compound	symmetry	expt.	method	remark	result
a-(TiO2)0.549(Ta2O5)0.143(HfO2)0.08(TeO2)0.229	-	-	r2SCAN+rVV10	a learned potential made the glass	dens. 5.56 g/cm^3
Sr3Ga2N4	C2/c	-	DFT (r2SCAN)	-	mean Bader charge on strontium atoms 1.46 e; mean Bader charge on gallium atoms 1.42 e; mean Bader charge on nitrogen atoms -1.80 e
Sc3HfIr2	Pmc21	-	DFT (r2SCAN)	-	Vzz(Hf) -4.56 ×10²¹ V/m²; size of the Hf NMR quadrupolar coupling CQ 372 MHz; highest nuclear quadrupole resonance frequency of hafnium 79.1 MHz
HfSiS	P4/nmm, #129	-	DFT (r2SCAN)	-	imaginary part of the interband dielectric function at 0.5 eV 51; imaginary part of the interband dielectric function at 0.75 eV 10; imaginary part of the interband dielectric function at 1 eV 6.5; imaginary part of the interband dielectric function at 1.25 eV 7.3; imaginary part of the interband dielectric function at 1.5 eV 12; imaginary part of the interband dielectric function at 2 eV 12
K2TlNpBr6	P21/c, #14	-	hybrid DFT (HSE06)	-	computed band-gap energy 3.63 eV
cubic Ba2BiTaO6	-	Ba2BiTaO6 (R-3): band gap = 3.2 eV (film, 40 nm, optical absorption)	hybrid DFT (HSE06)	-	computed band-gap energy 3.71 eV
Y5In2Sn	I4/mcm, #140	-	DFT (r2SCAN)	-	bulk modulus under hydrostatic loading 56.3 GPa
Sr2VO4	Pna21, #33	-	r2SCAN+U	-	formation enthalpy -2.99 eV atom⁻¹